Simulation summary

* Zn2CaSb2 in #164: r²SCAN+rVV10 isochoric molar heat capacity at 50 K 53.0 J/(mol K), isochoric molar heat capacity at 100 K 94.5 J/(mol K), isochoric molar heat capacity at 200 K 115.5 J/(mol K), isochoric molar heat capacity at 298 K 120.5 J/(mol K), isochoric molar heat capacity at 600 K 123.5 J/(mol K), isochoric molar heat capacity at 1000 K 124.5 J/(mol K)
* Zr(SeO3)2 in P21/c: r2SCAN isochoric molar heat capacity at 50 K 41.4 J/(mol K), isochoric molar heat capacity at 100 K 83.7 J/(mol K), isochoric molar heat capacity at 200 K 139.5 J/(mol K), isochoric molar heat capacity at 298 K 170.1 J/(mol K), isochoric molar heat capacity at 600 K 206.1 J/(mol K), isochoric molar heat capacity at 1000 K 216.9 J/(mol K)
* 2H-ZnS: r2SCAN isochoric molar heat capacity at 50 K 11.6 J/(mol K), isochoric molar heat capacity at 100 K 25.4 J/(mol K), isochoric molar heat capacity at 200 K 40.2 J/(mol K), isochoric molar heat capacity at 298 K 45.0 J/(mol K), isochoric molar heat capacity at 600 K 48.6 J/(mol K), isochoric molar heat capacity at 1000 K 49.4 J/(mol K) [experimental value: ZnS (phase not stated): heat capacity 47.8 J/(mol K) (polycrystal, CVD standard grade, mixed cubic and hexagonal)]
* KLiO in Cmce: r2SCAN isochoric molar heat capacity at 50 K 14.7 J/(mol K), isochoric molar heat capacity at 100 K 31.2 J/(mol K), isochoric molar heat capacity at 200 K 50.7 J/(mol K), isochoric molar heat capacity at 298 K 60.6 J/(mol K), isochoric molar heat capacity at 600 K 70.5 J/(mol K), isochoric molar heat capacity at 1000 K 73.2 J/(mol K)
* Bi2Sr3BaO in #107: r²SCAN+rVV10 isochoric molar heat capacity at 50 K 89.6 J/(mol K), isochoric molar heat capacity at 100 K 135.8 J/(mol K), isochoric molar heat capacity at 200 K 161.7 J/(mol K), isochoric molar heat capacity at 298 K 168.0 J/(mol K), isochoric molar heat capacity at 600 K 172.9 J/(mol K), isochoric molar heat capacity at 1000 K 174.3 J/(mol K)
* VPb2O2F5 in #2: r2SCAN isochoric molar heat capacity at 50 K 64 J/(mol K), isochoric molar heat capacity at 100 K 123 J/(mol K), isochoric molar heat capacity at 200 K 185 J/(mol K), isochoric molar heat capacity at 298 K 211 J/(mol K), isochoric molar heat capacity at 600 K 237 J/(mol K), isochoric molar heat capacity at 1000 K 245 J/(mol K)
* GaInBa2S5 in #36: r²SCAN+rVV10 isochoric molar heat capacity at 50 K 71.1 J/(mol K), isochoric molar heat capacity at 100 K 137.7 J/(mol K), isochoric molar heat capacity at 200 K 192.6 J/(mol K), isochoric molar heat capacity at 298 K 208.8 J/(mol K), isochoric molar heat capacity at 600 K 220.5 J/(mol K), isochoric molar heat capacity at 1000 K 223.2 J/(mol K)
* KZnBe3F9 in P-6c2: r2SCAN isochoric molar heat capacity at 50 K 56 J/(mol K), isochoric molar heat capacity at 100 K 126 J/(mol K), isochoric molar heat capacity at 200 K 211 J/(mol K), isochoric molar heat capacity at 298 K 259 J/(mol K), isochoric molar heat capacity at 600 K 318 J/(mol K), isochoric molar heat capacity at 1000 K 337 J/(mol K)
* antifluorite Rb2S: r²SCAN+rVV10 isochoric molar heat capacity at 50 K 41.4 J/(mol K), isochoric molar heat capacity at 100 K 61.8 J/(mol K), isochoric molar heat capacity at 200 K 71.1 J/(mol K), isochoric molar heat capacity at 298 K 73.2 J/(mol K), isochoric molar heat capacity at 600 K 74.4 J/(mol K), isochoric molar heat capacity at 1000 K 74.7 J/(mol K)
* ordered MgSe0.5S0.5 in #122: r2SCAN isochoric molar heat capacity at 50 K 10.8 J/(mol K), isochoric molar heat capacity at 100 K 24.6 J/(mol K), isochoric molar heat capacity at 200 K 39.6 J/(mol K), isochoric molar heat capacity at 298 K 44.8 J/(mol K), isochoric molar heat capacity at 600 K 48.6 J/(mol K), isochoric molar heat capacity at 1000 K 49.4 J/(mol K)
* Ba6Rb2Sb5HO in #140: r²SCAN+rVV10 isochoric molar heat capacity at 50 K 212 J/(mol K), isochoric molar heat capacity at 100 K 296 J/(mol K), isochoric molar heat capacity at 200 K 340 J/(mol K), isochoric molar heat capacity at 298 K 354 J/(mol K), isochoric molar heat capacity at 600 K 368 J/(mol K), isochoric molar heat capacity at 1000 K 372 J/(mol K)
* PdLa2BaO5 in #127: r2SCAN isochoric molar heat capacity at 50 K 50.4 J/(mol K), isochoric molar heat capacity at 100 K 108.0 J/(mol K), isochoric molar heat capacity at 200 K 167.4 J/(mol K), isochoric molar heat capacity at 298 K 191.7 J/(mol K), isochoric molar heat capacity at 600 K 215.1 J/(mol K), isochoric molar heat capacity at 1000 K 220.5 J/(mol K)
* Mg5SrSb4 in #164: r²SCAN+rVV10 isochoric molar heat capacity at 50 K 89 J/(mol K), isochoric molar heat capacity at 100 K 169 J/(mol K), isochoric molar heat capacity at 200 K 222 J/(mol K), isochoric molar heat capacity at 298 K 236 J/(mol K), isochoric molar heat capacity at 600 K 246 J/(mol K), isochoric molar heat capacity at 1000 K 248 J/(mol K)
* TiCaTeO6 in #163: r2SCAN isochoric molar heat capacity at 50 K 20.7 J/(mol K), isochoric molar heat capacity at 100 K 61.2 J/(mol K), isochoric molar heat capacity at 200 K 125.1 J/(mol K), isochoric molar heat capacity at 298 K 163.8 J/(mol K), isochoric molar heat capacity at 600 K 205.2 J/(mol K), isochoric molar heat capacity at 1000 K 216.9 J/(mol K)
* C3F4 in #60: r²SCAN+rVV10 isochoric molar heat capacity at 50 K 32.2 J/(mol K), isochoric molar heat capacity at 100 K 56.7 J/(mol K), isochoric molar heat capacity at 200 K 85.4 J/(mol K), isochoric molar heat capacity at 298 K 105.7 J/(mol K), isochoric molar heat capacity at 600 K 142.1 J/(mol K), isochoric molar heat capacity at 1000 K 159.6 J/(mol K)
* TaCu3Te3S in #160: r²SCAN+rVV10 isochoric molar heat capacity at 50 K 72.8 J/(mol K), isochoric molar heat capacity at 100 K 136.8 J/(mol K), isochoric molar heat capacity at 200 K 177.6 J/(mol K), isochoric molar heat capacity at 298 K 188.8 J/(mol K), isochoric molar heat capacity at 600 K 196.8 J/(mol K), isochoric molar heat capacity at 1000 K 198.4 J/(mol K)
* L10 GaTi: r2SCAN isochoric molar heat capacity at 50 K 9.2 J/(mol K), isochoric molar heat capacity at 100 K 27.4 J/(mol K), isochoric molar heat capacity at 200 K 42.0 J/(mol K), isochoric molar heat capacity at 298 K 46.0 J/(mol K), isochoric molar heat capacity at 600 K 48.8 J/(mol K), isochoric molar heat capacity at 1000 K 49.6 J/(mol K)
* ZnCuF4 in #15: r2SCAN isochoric molar heat capacity at 50 K 26.4 J/(mol K), isochoric molar heat capacity at 100 K 64.2 J/(mol K), isochoric molar heat capacity at 200 K 108.6 J/(mol K), isochoric molar heat capacity at 298 K 127.8 J/(mol K), isochoric molar heat capacity at 600 K 143.4 J/(mol K), isochoric molar heat capacity at 1000 K 147.6 J/(mol K)
* MnTi2SbO8 in Cmmm: r²SCAN+U isochoric molar heat capacity at 50 K 19 J/(mol K), isochoric molar heat capacity at 100 K 73 J/(mol K), isochoric molar heat capacity at 200 K 167 J/(mol K), isochoric molar heat capacity at 298 K 220 J/(mol K), isochoric molar heat capacity at 600 K 274 J/(mol K), isochoric molar heat capacity at 1000 K 289 J/(mol K)
* Cr4InAuS8 in #216: r2SCAN isochoric molar heat capacity at 50 K 62 J/(mol K), isochoric molar heat capacity at 100 K 155 J/(mol K), isochoric molar heat capacity at 200 K 269 J/(mol K), isochoric molar heat capacity at 298 K 309 J/(mol K), isochoric molar heat capacity at 600 K 339 J/(mol K), isochoric molar heat capacity at 1000 K 346 J/(mol K)
* FeAs2O6 in C2/m: r²SCAN+U isochoric molar heat capacity at 50 K 14.4 J/(mol K), isochoric molar heat capacity at 100 K 48.6 J/(mol K), isochoric molar heat capacity at 200 K 111.6 J/(mol K), isochoric molar heat capacity at 298 K 153.9 J/(mol K), isochoric molar heat capacity at 600 K 201.6 J/(mol K), isochoric molar heat capacity at 1000 K 216.0 J/(mol K)
* CaF2 in #136: r2SCAN isochoric molar heat capacity at 50 K 13.5 J/(mol K), isochoric molar heat capacity at 100 K 33.6 J/(mol K), isochoric molar heat capacity at 200 K 57.0 J/(mol K), isochoric molar heat capacity at 298 K 65.4 J/(mol K), isochoric molar heat capacity at 600 K 72.3 J/(mol K), isochoric molar heat capacity at 1000 K 73.8 J/(mol K) [experimental value: CaF2 (Fm-3m): heat capacity 68.7 J/(mol K) (300 K)]
* ZnCa3ON2 in #123: r2SCAN isochoric molar heat capacity at 50 K 19.6 J/(mol K), isochoric molar heat capacity at 100 K 66.5 J/(mol K), isochoric molar heat capacity at 200 K 122.5 J/(mol K), isochoric molar heat capacity at 298 K 145.6 J/(mol K), isochoric molar heat capacity at 600 K 165.9 J/(mol K), isochoric molar heat capacity at 1000 K 171.5 J/(mol K)
* SmO2H2Cl in #62: r2SCAN isochoric molar heat capacity at 50 K 19.8 J/(mol K), isochoric molar heat capacity at 100 K 46.8 J/(mol K), isochoric molar heat capacity at 200 K 81.6 J/(mol K), isochoric molar heat capacity at 298 K 100.8 J/(mol K), isochoric molar heat capacity at 600 K 123.0 J/(mol K), isochoric molar heat capacity at 1000 K 131.4 J/(mol K)